Calculated properties

orthorhombic ordered In$_{0.25}$Ga$_{0.75}$As$_{0.5}$Sb$_{0.5}$ [Amm2, no. 38], at p = 4 GPa / PBEsol / computed band gap: 0.00 eV
C13H14FIN2 [P-1] / HSE06 / computed band gap: 4.16 eV
orthorhombic InO(OH) (indium oxide hydroxide) [Pmn2$_{1}$, no. 31] / HSE06 / computed band gap: 3.53 eV [lab value: optical gap 3.7 eV (at an unstated temperature, by diffuse reflectance, on a powder)]
Ti3AsN2 [P63/mmc] / HSE06 / computed band gap: 0.00 eV
LaAuSnTe3 [P21/m] / HSE06 / computed band gap: 0.85 eV
orthorhombic Mg$_{2}$PtPd$_{3}$ [Cmmm, no. 65], +1.5% biaxial strain parallel to (001) / HSE12s / computed band gap: 0.00 eV
rhombohedral Li$_{2}$InIO$_{6}$ [R3, no. 146] / HSE06 / computed band gap: 3.46 eV
trigonal BaVBiO$_{6}$ [P312, no. 149] / GW (G0W0 from r²SCAN) / computed band gap: 2.24 eV
orthorhombic ZrNiSi [Pnma, no. 62] / vdW-DF-cx / computed band gap: 0.00 eV
trigonal Ba$_{2}$Sr$_{4}$N$_{3}$I$_{3}$ [P$\bar{3}$m1, no. 164] / HSE06 / computed band gap: 1.94 eV
monoclinic SrGaSbO$_{5}$ [C2/c, no. 15] / HSE06 / computed band gap: 4.13 eV
SrMnCl4 [I41/amd] / HSE06 / computed band gap: 5.72 eV